Calculated properties

At the r2SCAN+rVV10 level, scandium aluminum niobium telluride (ScAlNb2Te6) (Pnma) shows an E_f of -0.68 eV/atom.
At the r2SCAN+U level, K2PbCoO4 (I-4) shows an E_f of -1.38 eV/atom.
According to SOGGA, barium titanium selenide (BaTiSe3) (P4mm) has an E_f of -1.43 eV/atom.
According to LAK, rhombohedral AgTaO3 (R3c) has an E_f of -2.37 eV/atom.
According to r2SCAN, yttrium iron silicide (Y2FeSi) (Amm2) has an E_f of -0.43 eV/atom.
According to PBEsol, Au3TaSe2Te2 (Cmm2) has an E_f of -0.24 eV/atom.
At the r2SCAN level, MgHfIrZn intermetallic (F-43m) shows an E_f of -0.54 eV/atom.
At the r2SCAN level, gallium oxide (Ga4O5) (Cm) shows an E_f of -1.89 eV/atom.
At the r2SCAN+rVV10 level, PmH2Br (P-3m1) shows an E_f of -1.26 eV/atom.
According to r2SCAN, KC3O4N3 (C2/m) has an E_f of -0.31 eV/atom.
At the r2SCAN level, cobalt iron germanide (Co2FeGe) (P4/mmm) shows an E_f of -0.15 eV/atom. As measured, Co2FeGe (Fm-3m) has a formation enthalpy of -46 kJ/mol (at 298 K, by direct synthesis calorimetry).
According to PET-OMat-S (machine-learned potential), half-Heusler HfIrAs has an E_f of -0.89 eV/atom.
According to r2SCAN, Nb3O (R-3c) has an E_f of -0.97 eV/atom.
At the MS-PBEl level, strontium calcium molybdenum oxide (SrCaMo2O8) (I-4) (1 + 1 superlattice) (remark: doubtful: it includes the strain energy of another functional's geometry) shows an E_f of -2.50 eV/atom.
According to r2SCAN+U, sodium lutetium iron oxide (NaLuFeO3) (Cmcm) has an E_f of -2.36 eV/atom.
At the r2SCAN level, rubidium barium hydride (Rb2BaH4) (I-42d) shows an E_f of -0.39 eV/atom.
According to r2SCAN+rVV10, a random substitutional alloy of Ge0.633Ru0.367Te (R3m) (remark: The cell didn't keep the structure that is given, since its atoms moved up to 1.5 Å from their sites, so its values are those of a distorted form) has an E_f of 0.09 eV/atom.
According to r2SCAN, BaMg2IrZn intermetallic (P4/mmm) has an E_f of -0.29 eV/atom.
According to r2SCAN, Mg4PdIn intermetallic (I4/mcm) has an E_f of -0.29 eV/atom.
According to r2SCAN0, cadmium chloride (CdCl2) (R-3m) has an E_f of -1.42 eV/atom. When CdCl2 (R-3m) is measured, the formation enthalpy is -92.149 kcal/mol (298 K).
At the RPA@r2SCAN level, nickel antimonide (Ni3Sb) (Pm-3m) shows an E_f of -0.14 eV/atom. Experiment gives Ni3Sb (δ, Pmmn) a formation enthalpy of -0.195 eV/atom.
According to HSE06+D3, sodium palladium selenide (Na2PdSe2) (Cmc2_1) has an E_f of -0.98 eV/atom.
According to LAK, potassium oxide (K2O2) (Cmce) has an E_f of -1.24 eV/atom. In the lab, K2O2 (Cmce) shows a formation enthalpy of -494.1 kJ/mol (298.15 K).
According to LDA, HfAu4 (I4/m) (remark: doubtful: it includes the strain energy of another functional's geometry) has an E_f of -0.45 eV/atom.